DFT results

[r²SCAN] LiTaO3 (space group Pnma), (011) surface, ending in O over half a plane of Li and TaO, from the bulk band edges: surface electron affinity (EA) = 4.73 eV
[r²SCAN] Sr4ThN4 (space group C2/m): formation enthalpy = -1.01 eV per atom
[HSE06] La2Zn2O5 (space group Pnma), (010) facet, outermost layer ZnO, subsurface O, from the bulk band edges: surface electron affinity (EA) = 1.97 eV
[PBEsol] MgNa2SnTe4 (space group I-4): effective mass of electrons = 0.67 m₀
[r²SCAN] Sc4Co3Ir (space group Pmmm): ρλ along the worst axis = 32.4 ×10⁻¹⁶ Ω m²
[PBEsol] MnAu2Ga (space group Fm-3m): DOS within ~0.2 eV of EF = 0.404 states/eV per atom, Fermi velocity averaged over the Fermi surface = 7.846 10⁵ m/s, electron spin polarization in an energy window around EF = -20.88 %, elastic tensor component C11 = 128.5 GPa, elastic tensor component C12 = 134.3 GPa, elastic tensor component C44 = 45.26 GPa
[r²SCAN] Ca3Be2TiSi2As6O20 (space group P-3c1): energy above hull (E_hull) = 0.0 meV atom⁻¹, cohesive energy = 5.43 eV per atom, theoretical density = 3.66 g/cm^3
[r²SCAN] Ca4ScIn5 (space group P4/mmm): bulk modulus K = 43 GPa
[HSE06+D3] RhMo2Te4 (space group P-1): theoretical density = 8.36 g/cm^3
[r2SCAN with HSE06's shift] Sn0.5Ga0.4Mg0.1O1.7 glass (remark: a learned potential made the glass): index of refraction at 633 nm = 1.983
[r²SCAN] SrRh2Sn2 (space group P4/nmm): root-mean-square Fermi velocity = 0.49 ×10⁶ m/s, ω_log = 9.5 meV, root-mean-square phonon energy ħω_2 weighted by electron–phonon coupling = 12 meV, Eliashberg function moment 2∫ω α²F(ω) dω = 61 meV², phonon energy at which the cumulative electron-phonon coupling λ(ω) reaches half its total = 8.8 meV, energy of the highest-frequency phonon mode = 26 meV
[r2SCAN+U] LiMn(SO4)(OH) (space group P2_1/c): number of 2p electrons per oxygen atom in filled states = 5.0, VBM-referenced center of mass of the occupied O 2p partial DOS = -4.53 eV
[HSE06] I-42d CuGaSe2(110) on F-43m ZnSe(110) (remark: this method missed its lab check): conduction-band offset (CuGaSe2 minus ZnSe) = -0.19 eV
[r²SCAN] Sc3MgRu (space group Pmma): computed band gap = 0.00 eV
[evGW0 from r2SCAN] Ga2GeSe (space group I-42d): minimum direct band gap (evGW0) = 1.40 eV
[r²SCAN] Cd5Sn3Se8 (space group R-3m), biaxially strained by +3% in the (0001) plane: wavenumber of the lowest-lying optical phonon at the Brillouin zone centre (negative if imaginary) = 23.87 1/cm
[r²SCAN] ordered Mg0.75Zn0.25O (space group Cmmm): computed band gap = 4.21 eV
[r2SCAN+U] LaCr(PO4)2 (space group P-3): E_VBM − E_VBM(opposite spin) = 0.84 eV, CBM offset between the two spin channels = 0.31 eV
[r²SCAN] Ba4CaSb3O12 (space group Im-3m): bare intraband plasma frequency ħω_p = 2.09 eV, lowest plasmon energy ħω_pl = 1.01 eV, onset of interband transitions = 4.09 eV, transparency bandwidth above the plasmon resonance = 3.07 eV, solar absorptance αs (opaque) = 83 %, T_vis of a 10 nm film = 97 %
[r²SCAN] Pd2Se (space group C2/c): bare intraband plasma frequency ħω_p = 4.69 eV, lowest of the three principal unscreened plasma energies = 4.06 eV, lowest plasmon energy ħω_pl = 13.69 eV, Q_LSP (−ε′/ε″) at 633 nm = 0.50, solar absorptance αs (opaque) = 33 %, T_vis of a 10 nm film = 26 %
[BLYP] L12 CrPt3 (space group Pm-3m): spin contribution to the Cr magnetic moment = 2.85 Bohr magnetons, spin contribution to the Pt magnetic moment = 0.06 Bohr magnetons; vs experiment: ordered moment 2.88 μB (for Cr, polarized neutron diffraction), ordered moment 0.27 μB (Cu3Au type, for Pt, ordered state)
[HSE06+D3(BJ)] β-CuI (space group P-3m1), Br_{I} defect, 1 out of 18: computed width of the largest electronic gap close to EF = 2.960 eV, computed gap between the highest occupied and lowest unoccupied levels = 2.960 eV; vs experiment: undoped CuI (F-43m): band gap 2.95 eV
[r2SCAN with HSE06 band edges] KScO2 (space group R-3m), K_{i} defect (remark: further charges may be stable): unpaired-spin count for q = +1 = 0.00, unpaired-spin count for q = 0 = 1
[DD-RSH-CAM] wurtzite GaN, Li_{i} defect: (+/0) level relative to the valence band maximum = 3.60 eV, (+/0) level's depth below the conduction band minimum = 0.03 eV
[vdW-DF-cx] SiTe2 (space group P-3m1): mean atomic volume = 26.8 Å^3/atom
[r2SCAN+rVV10] NaCeSe2 (space group R-3m): mean atomic volume = 27.4 Å^3/atom
[vdW-DF-cx] zinc-blende BN: elastic tensor component C33 = 776 GPa, elastic tensor component C44 = 447 GPa, elastic tensor component C66 = 447 GPa; vs experiment: C44 480 GPa
[WC] Pt2Al (space group Pmma): computed band gap = 0.00 eV
[r2SCAN+rVV10 with HSE06 band edges] hexagonal HfB2(0001)/cubic Cs2GeF6(111) interface (remark: this method failed a lab check: a barrier's change between two metals on one substrate): barrier height ΦBn = 0.982 eV, barrier height ΦBp = 7.81 eV
[HSE06] C18H34CoN4O14 (space group P-1): computed band gap = 4.10 eV
[r²SCAN] CaAl3 (space group R-3m): interband ε2 at 3 eV = 16, interband ε2 at 5 eV = 3.5
[HSE06 + SOC] Al0.4375Ga0.5625As0.4375P0.5625/GaAs0.0625P0.625Sb0.3125 heterojunction on a (001) GaAs substrate: conduction-band offset (GaAs0.0625P0.625Sb0.3125 minus Al0.4375Ga0.5625As0.4375P0.5625) = 0.225 eV, valence-band offset (Al0.4375Ga0.5625As0.4375P0.5625 minus GaAs0.0625P0.625Sb0.3125) = -0.544 eV, computed Eg(Al0.4375Ga0.5625As0.4375P0.5625) = 1.841 eV, computed Eg(GaAs0.0625P0.625Sb0.3125) = 1.522 eV